First-principles data

| Formula | Symmetry | System | measured | Functional | Remark | Result |
|---|---|---|---|---|---|---|
| monoclinic monocalcium aluminate | P2_1/m | +0.8% biaxial strain in the (001) plane | - | SevenNet-0 (machine-learned potential) | without LO-TO splitting | top optical phonon 674 cm-1 |
| wolframite-type magnesium tungstate | P2/c | - | band gap 4.06 eV (wolframite, direct, optical absorption) | HSE06 | - | calculated band gap 4.87 eV |
| double perovskite MoCrCa2O6 | - | - | - | r2SCAN+U shifted to the HSE06 gap | - | refractive index at 589 nm (at 41° from c) 2.08; refractive index at 589 nm (at 43° from a) 2.39; refractive index at 589 nm (at 42° from b) 2.67 |
| orthorhombic Al12FeCr | Amm2 | - | - | r2SCAN | - | states at the Fermi level 0.27 per eV per atom |
| amorphous Sn53Ga26In21 oxide | - | - | - | r2SCAN | a learned potential made the glass | static dielectric constant 14.548 |
| monoclinic MnF3·3H2O | P2_1/c | - | MnF3(H2O)3 (NiSnCl6(H2O)6 (I6_1) type, R-3): density 2.114 g/cm³ (powder, X-ray density) | r2SCAN+U+rVV10 | - | energy above hull 0.0 meV/atom; density 2.23 g/cm³ |
| rhombohedral Sc7NBr12 | R-3 | - | - | HSE06 | - | calculated band gap 0.46 eV |
| hexagonal SnAgMg6 | P-6m2 | - | - | r2SCAN | - | interband ε2 (3 eV) 8.1; interband ε2 (5 eV) 1.4 |
| orthorhombic PtTa4C2 | Cmcm | - | - | r2SCAN | - | states at the Fermi level per eV per atom of its element (Ta 5d) 0.47; states at the Fermi level per eV per atom of its element (Pt 5d) 0.28; states at the Fermi level per eV per atom of its element (C 2p) 0.079 |
| trigonal VTiCAs | P-3m1 | - | - | r2SCAN | - | quadrupole coupling size (V) 0.318 MHz; highest NQR line (V) 0.068 MHz; field gradient Vzz (As) -9.98 ×10²¹ V/m²; field gradient's asymmetry (As) 0.00; quadrupole coupling size (As) 75.0 MHz; highest NQR line (As) 37.5 MHz |
| trigonal V2SnCS2 | P-3m1 | - | - | r2SCAN | - | density 5.39 g/cm³; energy above competing phases 232 meV/atom; cohesive energy 5.00 eV/atom; states at Fermi level 0.49 per eV per atom |
| rhombohedral PaMnBr6 | R-3 | - | - | r2SCAN+U+rVV10 | - | volume 31.0 Å³/atom |
| trigonal Al2Hf8C3N3 | P-3m1 | As substitutional on N (As_N) (site 2 of 2), 1 in 9 | - | PBEsol | - | substitution energy 4.33 eV |
| bixbyite yttrium oxide | - | vacancy–H defect pair (V_O–H_i) | - | r2SCAN | - | binding energy (positive if they attract) (v_O(+2) + H_i(+1) → v_O–H_i(+3)) -0.49 eV; binding energy (positive if they attract) (v_O(0) + H_i(-1) → v_O–H_i(-1)) 0.07 eV; binding energy (positive if they attract) (v_O(-1) + H_i(-1) → v_O–H_i(-2)) -0.13 eV |
| triclinic C12H17PS | P1 | - | - | r2SCAN+rVV10 | - | mean Bader basin volume (C) 10.4 Å³; mean Bader basin volume (H) 6.9 Å³; mean Bader basin volume (P) 7.8 Å³; mean Bader basin volume (S) 35.9 Å³ |
| zinc selenide | - | Zn-vacancy-assisted migration of Zn-site Mg, q=-2 | - | r2SCAN | - | migration barrier (in all three dimensions) 1.34 eV; top of the highest hop in which the guest moves 0.72 eV |
| Cr2CoRh9 | P4/mmm | - | - | r2SCAN + spin-orbit coupling | - | orbital moments (spins along c, Co) 0.088 μB; orbital moments (spins along a, Co) 0.089 μB |
| rhombohedral La2OSeF2 | R-3m | - | - | r2SCAN | - | mean longitudinal polar phonon 44 meV |
| tetragonal zinc thiogallate | P-42m | Co substitutional on Zn (Co_Zn), in the growth that favours it most | - | r2SCAN with HSE06 band edges | further charges may be stable | formation energy with Fermi level in mid gap -0.01 eV |
| orthorhombic AlZn2PSe2 | Cmc2_1 | - | - | r2SCAN+rVV10 | - | energy of formation -0.78 eV/atom |
| tetragonal AlLa | I4/mmm | - | - | r2SCAN | - | phonon-limited resistivity at 300 K 83.9 μΩ cm |
| ZrTi3N4 | Pm-3m | - | - | r2SCAN | - | calculated band gap 0.00 eV |
| a-W62Zn38 | - | - | - | r2SCAN | a learned potential made the glass; some cells are partly ordered; this method failed its lab check | total thermal conductivity (100 K) 1.76 W/(m K); total thermal conductivity (150 K) 2.47 W/(m K); total thermal conductivity (200 K) 3.16 W/(m K); total thermal conductivity (250 K) 3.82 W/(m K); total thermal conductivity (400 K) 5.80 W/(m K); total thermal conductivity (500 K) 7.14 W/(m K) |
| monoclinic RhGeSe | P2_1 | - | - | HSE06 | - | calculated least direct gap 0.97 eV; calculated band gap with spin-orbit coupling 0.67 eV |
| WC-type molybdenum phosphide | - | -2% biaxial strain in the (11-20) plane | unstrained MoP (P-6m2): volume 14.35 Å³/atom (diffraction) | PET-MAD-S 1.6 (machine-learned potential) | - | volume 14.0 Å³/atom |
| monoclinic Ba2V5O24P4 | Cm | - | - | r2SCAN+U | - | effective density of valence states at 300 K 2.2e+20 per cm³; distance to the next valence band of its spin 0.00 eV; distance to the valence top of the other spin 1.68 eV |
| tetragonal ordered In0.75Ga0.25Lu | P4/mmm | - | - | WC | doubtful: it includes the strain energy of another functional's geometry | energy of formation -0.47 eV/atom |
| monoclinic SrN3Cl | P2_1/m | - | - | r2SCAN shifted to the HSE06 gap | - | refractive index at 589 nm (along b) 1.66; refractive index at 589 nm (nearly perpendicular to the ab plane) 1.67; refractive index at 589 nm (at 6° from a) 2.29 |
| Co5In6 | Immm | - | - | r2SCAN | - | plasma frequency 2.63 eV; rms Fermi velocity 3.32 ×10⁵ m/s; resistivity times mean free path 26.0 ×10⁻¹⁶ Ω m²; lowest plasma frequency 2.46 eV; highest plasma frequency 2.72 eV; resistivity times mean free path along best axis 25.0 ×10⁻¹⁶ Ω m² |
| Rb2AgAs3Se6 | P21/c | self-trapped hole | - | r2SCAN+rVV10 | - | trapping energy 0.11 eV; level above valence band 0.27 eV; distortion energy 0.16 eV |
| tetragonal Ga2Ir3Ti | P4/mmm | - | - | r2SCAN | - | field gradient Vzz (Ti) -0.24 ×10²¹ V/m²; field gradient's asymmetry (Ti) 0.00; quadrupole coupling size (Ti) 1.45 MHz; highest NQR line (Ti) 0.311 MHz; field gradient Vzz (Ga) -1.66 ×10²¹ V/m²; field gradient's asymmetry (Ga) 0.00 |
| rhombohedral Al3RuSc2 | R-3m | - | - | r2SCAN | - | quadrupole coupling size (Ru) 17.4 MHz; highest NQR line (Ru) 5.23 MHz; field gradient Vzz (Al) -2.26 ×10²¹ V/m²; field gradient's asymmetry (Al) 0.18; quadrupole coupling size (Al) 8.00 MHz; highest NQR line (Al) 2.38 MHz |